Calculated properties

## LiLaSn2 (space group No. 63)
PBEsol+D3(BJ) results
density of states within about 0.4 eV of the Fermi level: 0.307 states/eV per atom

## MnCo2Ge (space group No. 225)
r2SCAN-L results
density of states within about 0.4 eV of the Fermi level: 0.341 states/eV per atom
spin polarisation near the Fermi level: 85.67 %
largest spin moment on one atom: 3.101 μB
measured: ordered moment 3.25 μB (for Mn, XMCD)

## BaScAu (space group P4/nmm)
r2SCAN results
density of states within about 0.4 eV of the Fermi level: 1.263 states/eV per atom

## L10 NiFe (space group No. 123), Pd at the Fe position, 25% Pd-doped
r2SCAN results
density of states within about 0.4 eV of the Fermi level: 0.591 states/eV per atom
spin polarisation near the Fermi level: -57.46 %
net spin moment of the cell: 12.39 μB
largest spin moment on one atom: 3.261 μB

## Zr4Ta2SiC4 (space group No. 12), under 8 GPa pressure
v2-sregTM results
density of states within about 0.4 eV of the Fermi level: 0.325 states/eV per atom

## Au6Cu3Ga2 (space group P-1)
HSE06 results
density of states within about 0.4 eV of the Fermi level: 0.239 states/eV per atom

## Ba4CuAgAu2O8 (space group No. 139), under 5 GPa pressure
r2SCAN results
remark: doubtful: the average over energy may be far from the value at the Fermi level itself, and can even change the other way
density of states within about 0.4 eV of the Fermi level: 0.541 states/eV per atom

## Mo3ReSe4Te4 (space group Pm), +0.5% uniaxial strain along [010]
rev-vdW-DF2 results
density of states within about 0.4 eV of the Fermi level: 0.281 states/eV per atom
energy relative to the unstrained cell: 0.283 meV/atom
uniaxial stress, positive in tension: 0.579 GPa

## Hf4SSe4Te3 (space group P1), Ta substituting for Hf (next to 2 Se and 4 Te), 1 in 8
HSE06+D3(BJ) results
density of states within about 0.4 eV of the Fermi level: 0.214 states/eV per atom

## orthorhombic Cu2GeSe3 (space group Imm2), Zn substituting for Cu, 25% Zn
HISS results
density of states within about 0.4 eV of the Fermi level: 0.078 states/eV per atom

## Co3Ni5Sn4 (space group No. 156)
BEEF-vdW results
density of states within about 0.4 eV of the Fermi level: 0.836 states/eV per atom
spin polarisation near the Fermi level: -35.21 %
largest spin moment on one atom: 1.210 μB

## LaScHfPt2 (space group No. 119), Zr at the Hf position, 11.1% Zr-doped
r2SCAN+SOC results
density of states within about 0.4 eV of the Fermi level: 0.828 states/eV per atom

## Rh5Ge7 (space group No. 107), neutral missing Ge atom (site 3 of 3), 36 atoms/cell
r2SCAN results
density of states within about 0.4 eV of the Fermi level: 0.413 states/eV per atom

## Sn5Ge3Si4 (space group No. 6), neutral missing Sn atom (site 2 of 5), 24 atoms/cell
HSE06 results
density of states within about 0.4 eV of the Fermi level: 0.200 states/eV per atom

## Ni2BC (space group No. 6)
r2SCAN results
density of states within about 0.4 eV of the Fermi level: 0.470 states/eV per atom

## Ti2CoAl (space group No. 139), neutral Ti antisite on the Co site, 32 atoms/cell
PBEsol results
density of states within about 0.4 eV of the Fermi level: 1.063 states/eV per atom
spin polarisation near the Fermi level: 2.02 %
net spin moment of the cell: 2.137 μB
largest spin moment on one atom: 0.515 μB

## BaO6 (barium ozonide) (space group No. 15), strained +2.4% in shear between [001] and [010]
r2SCAN results
density of states within about 0.4 eV of the Fermi level: 0.618 states/eV per atom
energy relative to the unstrained cell: 0.627 meV/atom
shear stress: 0.507 GPa

## CoNiZnO4 (space group No. 74), under 10 GPa pressure
BEEF-vdW results
density of states within about 0.4 eV of the Fermi level: 0.297 states/eV per atom
spin polarisation near the Fermi level: 82.62 %
largest spin moment on one atom: 0.809 μB

## LaGa2Al2 (space group No. 139), Sr at the La position, substitution level 1/9
r2SCAN+SOC results
density of states within about 0.4 eV of the Fermi level: 0.411 states/eV per atom

## ScZr2Rh4Zn (space group No. 166), Au at the Zn position, substitution level 1/4
r2SCAN+rVV10+SOC results
density of states within about 0.4 eV of the Fermi level: 0.506 states/eV per atom

## LaNi6Si4 (space group P-6m2)
optB88-vdW results
density of states within about 0.4 eV of the Fermi level: 0.570 states/eV per atom

## cubic SrNbO3
HSE06 results
density of states within about 0.4 eV of the Fermi level: 0.210 states/eV per atom

## Zr3SSe4Te (space group No. 156), neutral missing Te atom, 36 atoms/cell
r2SCAN results
density of states within about 0.4 eV of the Fermi level: 0.299 states/eV per atom

## SrIrRh2Ga4 (space group No. 166), neutral Ir antisite on the Ga site (13-fold site), 32 atoms/cell
HSE06 results
density of states within about 0.4 eV of the Fermi level: 0.373 states/eV per atom

## La2Ir6Zn (space group No. 164)
MGGAC results
density of states within about 0.4 eV of the Fermi level: 0.699 states/eV per atom

## Li2Cu2O3 (space group I41/amd)
PBEsol results
remark: doubtful
density of states within about 0.4 eV of the Fermi level: 0.438 states/eV per atom

## Ni2In3 (space group P-3m1), Ru substituting for Ni, 1 in 12
PBEsol results
density of states within about 0.4 eV of the Fermi level: 0.388 states/eV per atom

## Nb2VMn3 (space group P4/mmm)
WC results
density of states within about 0.4 eV of the Fermi level: 0.565 states/eV per atom

## FeCo4Ni8 (space group C2/m), at 2 GPa
HSE12 results
density of states within about 0.4 eV of the Fermi level: 0.286 states/eV per atom
spin polarisation near the Fermi level: -32.95 %
largest spin moment on one atom: 3.382 μB

## Zr4Co7Ge6 (space group No. 229), neutral missing Ge atom, 34 atoms/cell
GAM results
density of states within about 0.4 eV of the Fermi level: 0.678 states/eV per atom

## Hf4SnSe8Te2 (space group No. 156), Sb at the Te position (site 1 of 2), substitution level 1/6
r2SCAN results
density of states within about 0.4 eV of the Fermi level: 0.133 states/eV per atom

## Ba4Zn5Bi (space group C2/m)
HSE06 results
density of states within about 0.4 eV of the Fermi level: 0.618 states/eV per atom
highest zone-centre vibration of the computed cell: 167.6 cm⁻¹